First-principles data

Crystal & Space group & Method & Result & lab value \\
\hline
hexagonal Y(OH)$_3$ & P6$_3$/m, #176 & hybrid DFT (HSE06) & calculated least direct gap 5.56 eV & - \\
Si(SO$_4$)$_2$ & R$\bar{3}$, #148 & r²SCAN+D4 & calculated least direct gap 6.95 eV & - \\
TeO2 & P-421m & hybrid DFT (HSE06) & calculated least direct gap 4.90 eV & TeO2 (alpha-TeO2 (paratellurite), P41212): smallest direct gap 3.79 eV (powder, diffuse reflectance spectroscopy) \\
Rb3BiV2O8 & P-3m1 & hybrid DFT (HSE06) & calculated least direct gap 4.64 eV & - \\
RbTaF6 & Fm-3m & r²SCAN0 & calculated least direct gap 10.18 eV; density 3.04 g/cm³; energy above competing phases 18 meV/atom & - \\
PON & Pnma, #62 & hybrid DFT (HSE06) & calculated least direct gap 5.36 eV; density 2.49 g/cm³; energy above competing phases 41 meV/atom & - \\
TcBr$_3$ & Pmmn, #59 & r²SCAN+rVV10 & calculated least direct gap 0.48 eV & - \\
Ba$_2$AuO$_3$Br & Cmcm, #63 & hybrid DFT (HSE06) & calculated least direct gap 2.04 eV & - \\